DFT results

Crystal & Space group & Case & measured & Method & Remark & Result \\
\hline
TaSn$_2$Pt$_2$Se$_{10}$ & P$\bar{3}$m1 & -0.8% axial strain in the [1$\bar{1}$00] direction & - & rVV10 & - & density of states within about 0.4 eV of the Fermi level 0.288 states/eV per atom; energy relative to the unstrained cell 0.422 meV/atom; uniaxial stress, positive in tension -0.725 GPa \\
Ti$_6$Al$_2$InN$_3$ & C2/m & - & - & SG4 & - & density of states within about 0.4 eV of the Fermi level 0.505 states/eV per atom; energy of mixing from Ti2InN and Ti2AlN in the R-3m structure 2.921 meV/atom \\
La$_5$SiTe$_4$ & I4/m & - & - & HSE12s & - & density of states within about 0.4 eV of the Fermi level 0.447 states/eV per atom \\
Mn$_5$Fe$_3$ & R32 & - & - & DFT-PBEsol & - & density of states within about 0.4 eV of the Fermi level 1.447 states/eV per atom; spin polarisation near the Fermi level 10.40 %; shear modulus (Hill average) 111.8 GPa; Young's modulus (Hill average) 280.8 GPa; highest zone-centre vibration of the computed cell 369.9 cm⁻¹; largest spin moment on one atom 1.640 μB \\
Ni8Cu3 & C2/m & neutral N interstitial, 33-atom cell & - & DFT-PBEsol & - & density of states within about 0.4 eV of the Fermi level 1.338 states/eV per atom; spin polarisation near the Fermi level -38.18 %; net spin moment of the cell 8.812 μB; largest spin moment on one atom 0.587 μB \\
CaPdAl$_2$Si & Fmm2 & - & - & LAK & - & density of states within about 0.4 eV of the Fermi level 0.232 states/eV per atom \\
MnB2 & P6/mmm & - & ordered moment = 2.6 μB (powder, for Mn, neutron diffraction) & DFT-PBEsol & - & density of states within about 0.4 eV of the Fermi level 0.272 states/eV per atom; largest spin moment on one atom 2.139 μB \\
Ta$_2$Nb$_5$Rh & I4/mmm & - & - & r²SCAN+SOC & - & density of states within about 0.4 eV of the Fermi level 0.800 states/eV per atom \\
Cu$_3$IrGa$_8$ & Pm$\bar{3}$m & - & - & DFT-r2SCAN & doubtful & density of states within about 0.4 eV of the Fermi level 0.367 states/eV per atom \\
Ti$_3$SnC & Cmcm & - & - & DFT-HSE06 & - & density of states within about 0.4 eV of the Fermi level 0.474 states/eV per atom \\
CaRu$_2$BGe$_2$ & P4/mmm & Fe substitutional on Ru (Fe$_{\mathrm{Ru}}$), site fraction 1/8 & - & r²SCAN-L & - & density of states within about 0.4 eV of the Fermi level 0.400 states/eV per atom \\
Zr4MnFe3 & P4/mmm & - & - & HISS & - & density of states within about 0.4 eV of the Fermi level 0.217 states/eV per atom \\
Zr$_2$TiCo$_2$Si$_3$ & Cmc2$_1$ & +2% biaxial strain parallel to (001) & - & DFT-PBEsol & - & density of states within about 0.4 eV of the Fermi level 0.799 states/eV per atom; energy relative to the unstrained cell 12.17 meV/atom; mean in-plane stress, positive in tension 6.533 GPa \\
Ca$_6$O$_5$F & C2/m & S substitutional on O (S$_{\mathrm{O}}$) (site 3 of 3), site fraction 1/15 & - & BEEF-vdW & - & density of states within about 0.4 eV of the Fermi level 0.210 states/eV per atom \\
TaVIr10 & Imm2 & - & - & SG4 & - & density of states within about 0.4 eV of the Fermi level 0.858 states/eV per atom \\
W3NbSi8 & P4/mmm & - & - & WC & - & density of states within about 0.4 eV of the Fermi level 0.196 states/eV per atom \\
Mo$_2$V$_2$S$_5$Se$_3$ & P1 & Sb substitutional on Mo (Sb$_{\mathrm{Mo}}$) (next to 3 S and 3 Se), site fraction 1/4 & - & rVV10 & - & density of states within about 0.4 eV of the Fermi level 0.589 states/eV per atom \\
MoIr$_2$Co & Cmcm & - & - & r²SCAN+rVV10 & - & density of states within about 0.4 eV of the Fermi level 0.805 states/eV per atom \\
Ti$_2$Cr$_2$GaS$_8$ & Imm2 & - & - & SCAN+rVV10 & - & density of states within about 0.4 eV of the Fermi level 0.116 states/eV per atom; spin polarisation near the Fermi level 51.14 %; largest spin moment on one atom 2.874 μB \\
Y2RuIr3Si4 & C222 & Al substituting for Si (site 2 of 3), 1 in 12 & - & DFT-PBEsol & - & density of states within about 0.4 eV of the Fermi level 0.508 states/eV per atom \\
BaSrZn$_2$SiSn & P3m1 & - & - & OFR2 & - & density of states within about 0.4 eV of the Fermi level 0.298 states/eV per atom \\
super-Cmcm InSb & - & uniaxially strained by +2.4% along [001], zero transverse strain & - & DFT-HSE06 & - & density of states within about 0.4 eV of the Fermi level 0.323 states/eV per atom \\
Ba3ZrTa2O9 & P4/mmm & neutral Zr interstitial, 30-atom cell & - & DFT-PBEsol & - & density of states within about 0.4 eV of the Fermi level 0.258 states/eV per atom \\
La$_3$Ir$_4$P$_4$ & Immm & Pt substitutional on Ir (Pt$_{\mathrm{Ir}}$) (4-fold site), site fraction 1/12 & - & DFT-PBEsol & - & density of states within about 0.4 eV of the Fermi level 0.427 states/eV per atom \\
CaLaAg$_4$Si$_4$ & P4/mmm & Sb substitutional on Si (Sb$_{\mathrm{Si}}$) (site 1 of 2), site fraction 1/16 & - & DFT (LDA) & - & density of states within about 0.4 eV of the Fermi level 0.261 states/eV per atom \\
Mg$_2$IrAl$_3$ & P6$_3$/mmc & neutral antisite Ir on the Al sublattice (Ir$_{\mathrm{Al}}$), 36-site supercell & - & OFR2 & - & density of states within about 0.4 eV of the Fermi level 0.398 states/eV per atom \\
Ba$_2$Mg$_4$NiPt & Pm & - & - & DFT-PBEsol & - & density of states within about 0.4 eV of the Fermi level 0.585 states/eV per atom \\
CaYZn$_{10}$ & Pmmm & - & - & vdW-DF3-opt1 & - & density of states within about 0.4 eV of the Fermi level 0.328 states/eV per atom \\
WMo$_2$TaO$_8$ & P2/m & +2.25% shear deformation between [100] and [001] & - & DFT-HSE06 & - & density of states within about 0.4 eV of the Fermi level 0.250 states/eV per atom \\
Mg$_5$GaSn & P4/mmm & In substitutional on Ga (In$_{\mathrm{Ga}}$), site fraction 1/8 & - & DFT-HSE06 & doubtful & density of states within about 0.4 eV of the Fermi level 0.237 states/eV per atom \\
MgZr$_4$InC$_2$ & P$\bar{6}$m2 & - & - & DFT-HSE06 & - & density of states within about 0.4 eV of the Fermi level 0.411 states/eV per atom \\
Ca$_3$Ir$_2$Si$_4$ & C2/m & neutral native Ir interstitial (Ir$_{\mathrm{i}}$), 27-site supercell & - & DFT (LDA) & - & density of states within about 0.4 eV of the Fermi level 0.379 states/eV per atom \\